First-principles data

Task: estimate the r²SCAN result for rhombohedral NaSrCuC$_{4}$ (R3m).
Answer: E$_{form}$ 0.20 eV atom⁻¹

Task: estimate the r²SCAN result for cubic Zn$_{4}$P$_{6}$N$_{12}$S (I$\bar{4}$3m).
Answer: density ρ 3.93 g/cc, energy relative to competing phases -82 meV atom⁻¹ and atomisation energy per atom 4.45 eV atom⁻¹
Experimentally, it has a density of 3.86 g/cm³ (cubic, X-ray density from lattice parameter).

Task: estimate the r²SCAN result for hexagonal TiMn$_{3}$Sb$_{4}$ (P6$_{3}$/mmc).
Answer: E$_{form}$ -0.29 eV atom⁻¹

Task: estimate the r2SCAN, of the electrons alone, at long wavelengths result for Fr2NaAsI6 (Fm-3m).
Answer: real part of the refractive index 2.146 and Δn 0.000

Task: estimate the revPBE result for Zn4Te3Se (P-43m) (remark: doubtful: it includes the strain energy of another functional's geometry).
Answer: ZnSe–ZnTe mixing energy (F$\bar{4}$3m endmembers as reference) 16.82 meV atom⁻¹

Task: estimate the r2SCAN+U result for K4MnMo3O12 (P1).
Answer: density ρ 3.24 g/cc and energy relative to competing phases 29 meV atom⁻¹

Q: What does LDA give for tetragonal ordered Sc$_{0.5}$In$_{0.5}$N (I$\bar{4}$2d)?
A: The electron band mass is 0.47 m_e.

Q: What does r²SCAN give for orthorhombic rhodium oxyhydroxide (RhO(OH)) (Pmn2$_{1}$)?
A: The static relative permittivity is 12.5.

Q: What does r²SCAN give for triclinic BaGa$_{2}$SnSe$_{6}$ (P1)?
A: The static relative permittivity is 14.7.

Task: estimate the rigid-ion Morse (force field) result for tetragonal ordered Mg$_{0.5}$Zn$_{0.5}$O (P4/mmm) (+2.4% isotropic strain within the (110) plane).
Answer: E$_{strain}$ 9.951 meV atom⁻¹ and average in-plane stress (tensile positive) 6.696 GPa

Q: What does GLLB-SC give for tetragonal MgZn$_{2}$O$_{3}$ (I$\bar{4}$m2) (+3% uniaxial strain parallel to [001])?
A: The electron band mass is 0.32 m_e.

Q: What does SevenNet-0 (machine-learned potential) give for HfTi2N3 (P-3m1)?
A: The mean atomic volume is 10.3 Å³ per atom.

Task: estimate the HSE06 result for hexagonal RbPbYF$_{6}$ (P$\bar{6}$).
Answer: computed band gap E$_{g}$ 6.29 eV

Task: estimate the r2SCAN+U result for orthorhombic Sr$_{3}$Cr$_{10}$O$_{16}$ (Pmm2).
Answer: density ρ 4.85 g/cc, energy relative to competing phases 37 meV atom⁻¹ and D(E$_{F}$) 0.02 per eV per atom

Q: What does GGA-PBEsol give for zinc blende ZnS (F$\bar{4}$3m)?
A: The elastic stiffness c44 is 48.40 GPa, the isotropic Poisson ratio (VRH) is 0.311, the aggregate compressional wave velocity V$_{P}$ is 5.463 km/s, the speed of sound (shear waves, polycrystal) is 2.860 km/s and the θ$_{D}$ from the mean sound velocity is 356.0 K.
Measurements on it find a C44 of 44.83 GPa (zinc blende), a Poisson's ratio of 0.31 (sphalerite, isotropic polycrystal average), a longitudinal speed of sound of 5.36 km/s (sphalerite), a transverse speed of sound of 2.56 km/s (sphalerite, mean value for mineral) and a Debye temperature of 315 K (zincblende).

Q: What does r2SCAN+rVV10 give for MnNiSb2 (P-3m1)?
A: The largest local moment is 3.80 Bohr magnetons, the saturation magnetization is 0.00 T, the absolute spin polarisation at the Fermi level is 0.0 % and the energy change from FM to the most stable non-FM ordering is -45 meV per magnetic atom.

Task: estimate the r²SCAN result for triclinic LaBiIrO$_{6}$ (P$\bar{1}$).
Answer: mean atomic volume 12.8 Å³ per atom

Task: estimate the LDA result for AgAl (I41/amd).
Answer: mean atomic volume 15.8 Å³ per atom
In experiments on AgAl (R-3m), the volume is 17.18 Å³/atom (diffraction).

Q: What does GGA-PBEsol give for tetragonal ordered Rb$_{0.5}$Na$_{0.5}$Br (P4/mmm)?
A: The mean atomic volume is 34.3 Å³ per atom.

Q: What does r²SCAN give for inverse spinel MgGa2O4 (Imma)?
A: The hole effective mass in the heaviest direction is 16.33 m_e, the VB1–VB2 splitting at the VBM is 0.15 eV, the minimum CB to CB+1 separation ΔE$_{min}$ around the CBM is 2.60 eV and the minimum VB1–VB2 splitting over states near the VBM is 0.07 eV.

Q: What does HSE06 give for orthorhombic K$_{2}$Hg$_{3}$Se$_{4}$ (C222)?
A: The mean atomic volume is 30.3 Å³ per atom.

Task: estimate the GGA-PBEsol result for Nb2CN (P63/mmc).
Answer: logarithmically averaged phonon energy ħω_log 31.5 meV, defect-free London length λ$_{L}$ 44 nm, superconducting coherence length in the clean limit 79 nm, relative spread of the superconducting gap Δ$_{k}$ across the Fermi surface 35 % and λ⟨ω²⟩ 1024 meV²

Task: estimate the GGA-PBEsol result for cubic AuGa (P2$_{1}$3).
Answer: mean atomic volume 17.5 Å³ per atom
In experiments on AuGa (Pnma), the volume is 17.14 Å³/atom (diffraction).

Task: estimate the r2SCAN+rVV10 result for tetragonal Ca$_{3}$Pd$_{2}$H$_{7}$ (I4/mmm).
Answer: transport spin polarization (negative if minority spins dominate) 0.0 %, rms Fermi velocity 8.52 10⁵ m/s, lowest Drude plasma frequency in any crystal direction 0.14 eV, electron mean free path–resistivity product λρ_0 28.8 10⁻¹⁶ Ω m², ρλ figure of merit along the optimum axis 19.2 10⁻¹⁶ Ω m² and highest Drude plasma frequency along any direction 4.89 eV

Task: estimate the GGA-PBEsol result for monoclinic SrCd$_{2}$P$_{2}$ (C2/m).
Answer: mean atomic volume 23.2 Å³ per atom

Task: estimate the r2SCAN+rVV10 result for orthorhombic zinc chromate (ZnCrO$_{4}$) (Cmcm).
Answer: density ρ 4.29 g/cc, energy relative to competing phases -58 meV atom⁻¹ and atomisation energy per atom 4.61 eV atom⁻¹

Q: What does r2SCAN+rVV10 give for tetragonal Cd$_{4}$GeI$_{4}$ (I$\bar{4}$)?
A: The E$_{form}$ is -0.37 eV atom⁻¹.

Task: estimate the r2SCAN+rVV10 result for orthorhombic SiH$_{2}$ (Pnma).
Answer: E$_{form}$ 0.03 eV atom⁻¹

Task: estimate the HSE06 result for tetragonal CsSn$_{2}$Br$_{5}$ (I4/mcm).
Answer: computed smallest valence-to-conduction band separation at the same k-point 3.30 eV and computed SOC-corrected band gap 3.02 eV
Experiment gives it an optical gap of 3.3 eV (powder, diffuse reflectance).

Q: What does r²SCAN give for trigonal Li$_{2}$Pt$_{3}$Al$_{6}$ (P$\bar{3}$m1)?
A: The E$_{form}$ is -0.92 eV atom⁻¹.

Task: estimate the GGA-PBEsol result for hexagonal TiMoN$_{2}$ (P$\bar{6}$m2).
Answer: E$_{form}$ -1.21 eV atom⁻¹

Task: estimate the r²SCAN result for monoclinic neodymium pyrogermanate (Nd$_{2}$Ge$_{2}$O$_{7}$) (P2$_{1}$/c).
Answer: bulk modulus 100 GPa